Computed values

TiFeAs (titanium iron arsenide) [#189] by WC -> density of states N(E) averaged over approximately EF ± 0.2 eV 0.831 states/eV per atom
W9Re intermetallic [#2] by DFT-r2SCAN -> heat of formation 0.01 eV per atom
Ca5MgCu intermetallic [#123] by DFT-r2SCAN -> calcium 3d density of states at the Fermi energy per eV per calcium atom 0.81, copper 3d density of states at the Fermi energy per eV per copper atom 0.039
YAgS2 (yttrium silver sulfide) [#10] by vdW-DF-cx (remark: doubtful: it includes the strain energy of another functional's geometry) -> heat of formation -1.43 eV per atom
SrAl2O4 [P21] by LAK -> heat of formation -3.33 eV per atom; vs experimental value: formation enthalpy -2325 kJ/mol (298 K, Barin's thermochemical tables)
Ca3Pa2PuP6 (calcium protactinium plutonium phosphide) [#12] by DFT-r2SCAN -> mean atomic volume 24.0 Å3/atom
Rb2PrNpO6 (rubidium praseodymium neptunium oxide) [#225] by r2SCAN shifted to the HSE06 gap -> direct-transition absorption onset at α = 10 × 10⁴ cm⁻¹ 4.09 eV, direct absorption coefficient at 589 nm 0.00 per μm, ideal solar conversion efficiency of a 0.5 micron thick PV cell without phonon-assisted absorption 0.3 %
Cs2RbNpO5 [Immm], 237Np Mössbauer spectrum by DFT-r2SCAN -> δIS (Np, rel. to NpAl2) -81 mm/s, Np quadrupole coupling constant -88.17 mm/s, EFG tensor eigenvalue Vzz for Np -45.1 ×10²¹ V/m², EFG asymmetry (Np) 0.08
Sc6NpO12 (scandium neptunium oxide) [#148] by r2SCAN+U -> occupation n_3d per Sc atom 1.2, band center ε_3d − E_VBM of occupied Sc states -2.41 eV, occupation n_6d per Np atom 1.7, band center ε_6d − E_VBM of occupied Np states -3.50 eV, occupation n_5f per Np atom 3.5, band center ε_5f − E_VBM of occupied Np states -1.36 eV
Ba2Au6Sn3 intermetallic [#189] by DFT-r2SCAN -> occupation n_5p per Sn atom 3.2, centre of gravity of the occupied Sn 5p states with respect to the Fermi energy -2.98 eV
Mg6IrBi2 intermetallic [#189], (10-10) facet by DFT-r2SCAN -> workfunction 4.08 eV
SnAuAgIn intermetallic [#119] by DFT-PBEsol -> heat of formation -0.02 eV per atom
SrCu2B2O6 [#140] by PBEsol+DMFT (remark: not the ground state) -> largest persistent d-electron local moment in the paramagnet 0.836 Bohr magnetons, largest unscreened (instantaneous) d-shell local moment 0.931 Bohr magnetons
TaNb4S8 (tantalum niobium sulfide) [#194] by DFT-r2SCAN -> mean Bader basin volume V_Bader of Ta 13.3 Å³, mean Bader basin volume V_Bader of Nb 13.3 Å³, mean Bader basin volume V_Bader of S 21.8 Å³
W2Tc3Al intermetallic [#123], (103) facet by DFT-r2SCAN -> surface formation energy 3.04 J m-2
YbMoO4Cl [#2], 600 K by DFT-r2SCAN -> a-axis lattice thermal conductivity 1.4 W/m-K, lattice thermal conductivity along the b axis 1.5 W/m-K, lattice thermal conductivity κl in the c direction 1.3 W/m-K
Hf3Au2C2 [R-3m] by r2SCAN, Reuss's bound at 300 K -> r2SCAN-calculated K_Reuss at 300 K 166.6 GPa
BaZn2Sb2 (barium zinc antimonide) [#164], (10-11) facet, t_film = 10.5 Å by DFT (LDA) -> surface ionisation energy 3.86 eV
Ba2PtCuBiSb [P3m1], 2 + 2 superlattice by DFT-r2SCAN -> heat of formation -0.88 eV per atom
Ti5VGa2 intermetallic [#115] by DFT-r2SCAN -> occupation n_4p per Ga atom 2.8, centre of gravity of the occupied Ga 4p states with respect to the Fermi energy -2.57 eV
ordered Hf0.5Zr0.5O2 [#7], Al incorporated on the Zr sublattice (Al_Zr), ordered arrangement of the alloy atoms by DFT-HSE06 (remark: the host may rearrange around Al_Zr(+1)) -> net spin moment at charge +1 2 Bohr magnetons
Sr3Bi4 [Cmcm] by r2SCAN+rVV10 -> C_abs/V of a small sphere in water (400–700 nm) 16 μm²/μm³, C_abs/V of a small sphere in water (700–1350 nm) 5.0 μm²/μm³
Pt2NiAuAl6 intermetallic [#156] by MACE-MPA-0 (machine-learned potential) -> mean atomic volume 15.9 Å3/atom
Ba2Pd6AlB (barium palladium aluminum boride) [#166] by DFT-r2SCAN -> real part of the dielectric function at 633 nm 2.7, imaginary part of the dielectric function at 633 nm 19